Simulation summary

triclinic C18H20Au2N8 in P-1 by r2SCAN+rVV10 → pressure coefficient of the band gap dE_g/dP -166 meV/GPa, theoretical band gap volume deformation potential 2.37 eV, theoretical change in the smallest direct energy gap per unit volumetric strain 2.37 eV, K 14.2 GPa
monoclinic K2NaSbCl6 in P2_1/c by r2SCAN+rVV10 → magnitude of the Na quadrupole coupling constant 0.451 MHz, highest ν_NQR(Na) 0.256 MHz, EFG V_zz (Sb) -0.91 ×10²¹ V/m², antimony electric field gradient (EFG) asymmetry parameter 0.94, magnitude of the Sb quadrupole coupling constant 12.0 MHz, highest ν_NQR(Sb) 3.21 MHz
orthorhombic OsTe2 (osmium ditelluride) in Pnnm by HSE06 + spin-orbit coupling → S (undoped, τ ∝ 1/DOS, 600 K) -158 μV/K, S (undoped, τ ∝ 1/DOS, 900 K) -189 μV/K
CaCuTeF in P4/nmm by HISS+SOC → theoretical electronic band gap 2.8 eV
rhombohedral SrNiF6 in R-3m, external pressure of 12 GPa by r²SCAN → volume per atom 11 Å³ per atom; vs experiment: SrNiF6 (R-3m) at ambient pressure: volume 12.02 Å³/atom (diffraction)
EuPo in Fm-3m by PBEsol → density 8.557 g/cm^3, average nearest-neighbor distance ⟨d_NN⟩ 3.272 Å, cell parameter a 6.544 Å, mean distance d_avg of the 6 nearest atoms from the Eu site 3.272 Å; vs experiment: a = 6.72 Å (diffraction)
monoclinic Sr2TiO(AsO4)2 in Cc by r²SCAN → P_s 12.6 μC/cm², ferroelectric switching barrier (upper bound) 2.8 meV/atom, upper bound to the double-well depth of the polar distortion 2.8 meV/atom, upper bound on the ideal switching field 4.2 MV/cm, energy of the nonpolar reference structure relative to the polar phase 2.8 meV/atom
KZnSnTe3 in P21/m by r2SCAN+rVV10 → unscreened plasma frequency 1.90 eV, √⟨v_F²⟩ 4.01 ×10⁵ m/s, electrical resistivity times electron MFP 55.4 ×10⁻¹⁶ Ω m², minimum plasma frequency 0.51 eV, largest principal value of ω_p 3.15 eV, ρ × λ (best axis) 20.0 ×10⁻¹⁶ Ω m²
rhombohedral ordered Rb2Se0.5Te0.5 in R-3m by MACE-MPA-0 (machine-learned potential) → E_f -1.0 eV/atom
orthorhombic HfTe5(010) on trigonal Te(10-10) by r2SCAN+rVV10 (remark: this method failed a lab check: work of separation) → ideal work of separation 0.19 J m⁻²
trigonal RbAu3S2 in P-3m1, T = 300 K by r2SCAN+rVV10 → phonon thermal conductivity (κ_ph) 0.45 W m-1 K-1, isotopically pure lattice thermal conductivity 0.45 W m-1 K-1, κ_lat (grain size 100 nm) 0.41 W m-1 K-1, lattice thermal diffusivity (D_lat) 0.30 mm²/s, isochoric volumetric heat capacity 1.48 MJ/(m³ K), C_v-weighted anharmonic phonon linewidth as % of frequency 5.2
KEu(SO4)2·H2O in P21/c by r²SCAN → shear modulus 16.0 GPa, modulus of elasticity 41.0 GPa, ν 0.28, density 3.49 g/cm^3, K 24.8 GPa, A_U 3.3
orthorhombic Cu3AsSe4 in Pmn2_1 by r²SCAN → ρ × λ (worst axis) 161 ×10⁻¹⁶ Ω m²
Li3TaO4 in C2/m, +2% biaxial strain in the (001) plane by r²SCAN (remark: doubtful: two programs disagree under PBEsol) → static dielectric constant ε_0 85
tetragonal La6InSn in P4/mmm by r²SCAN → In magnetic moment -0.03 Bohr magnetons
tetragonal NiRh4CuAl2 in P4/mmm by r²SCAN → closest Ni–Rh contact distance 2.55 Å, closest Rh–Al contact distance 2.55 Å, closest Rh–Cu contact distance 2.57 Å
ThS2 in P63/mmc by r2SCAN+D4 with the gap of HSE06 (remark: the shortest wavelength that was tried) → min. wavelength for anomalous dispersion (negative β_2) in a waveguide 835 nm
tetragonal Cs2TlAg2Br7 in I4/mmm by r2SCAN+rVV10 → hyperbolic bandwidth 0.52 eV, mean imaginary part of the interband dielectric function from 800 to 2500 nm 5.4
monoclinic Nb3V2Cr in P2/m by PBEsol → cell parameter a 4.361 Å, unit-cell edge length b 3.097 Å, cell length c 6.985 Å, density 8.014 g/cm^3, average nearest-neighbor distance ⟨d_NN⟩ 2.668 Å, average nearest-neighbor distance around Cr (CN = 8) 2.668 Å
rhombohedral Rb3U3ZrS8 in R-3m by r2SCAN+rVV10 → EFG V_zz (Rb) -6.55 ×10²¹ V/m², rubidium electric field gradient (EFG) asymmetry parameter 0.26, magnitude of the Rb quadrupole coupling constant 21.2 MHz, highest ν_NQR(Rb) 10.7 MHz, EFG V_zz (Zr) -0.02 ×10²¹ V/m²
monoclinic Ga5As5H5IBr4 in Cm, start: r²SCAN by GW (G₀W₀@r2SCAN) → theoretical electronic band gap 2.2 eV
tetragonal IrRh2Pt in P4/mmm by PET-OMAD-S (machine-learned potential) → incompressibility 308 GPa
orthorhombic Ir2GaB in Cmcm by r²SCAN → density 15.59 g/cm^3, energy above the lowest-energy combination of other phases 37 meV/atom, atomisation energy per atom 6.15 eV/atom, electronic density of states at the Fermi level N(E_F) 0.27 per eV per atom
triclinic C16H22N2O4S in P1 by r2SCAN+rVV10 → EFG V_zz (S) 15.2 ×10²¹ V/m², sulfur electric field gradient (EFG) asymmetry parameter 0.41, magnitude of the S quadrupole coupling constant 25.5 MHz, highest ν_NQR(S) 13.1 MHz
tetragonal Sc3NiPd2 in P4/mmm by r²SCAN → imaginary part of the dielectric constant due to interband transitions at 3 eV 6.5, imaginary part of the dielectric constant due to interband transitions at 5 eV 13
Y3Pt4Si4 in Immm by r²SCAN → DOS at the Fermi level 0.57 per eV per atom
cubic HfRhCuGa in F-43m by r²SCAN → volume-normalized absorption cross section of a small nanosphere in water (400–700 nm) 12 μm²/μm³, volume-normalized absorption cross section of a small nanosphere in water (700–1350 nm) 6.2 μm²/μm³
monoclinic Sc2S3 (scandium(III) sulfide) in C2/m, F substituting for S, 4i site at (0.26, 0, 0.76) by r2SCAN with HSE06 band edges → (+/0) thermodynamic transition level above the valence band edge 1.90 eV, (+/0) thermodynamic transition level below the conduction band edge 0.01 eV
rhombohedral NdZnPO in R-3m by r²SCAN → volume per atom 18 Å³ per atom
triclinic CsSnGaF6 in P1, uniaxial strain ε = -3.6% along [001] by CAM-B3LYP → volume per atom 19 Å³ per atom
Y2HfO5 in P-1 by r²SCAN → static dielectric constant ε_0 18
orthorhombic RaSc2O4 in Pnma by r²SCAN → net spin moment 0.0 μB/atom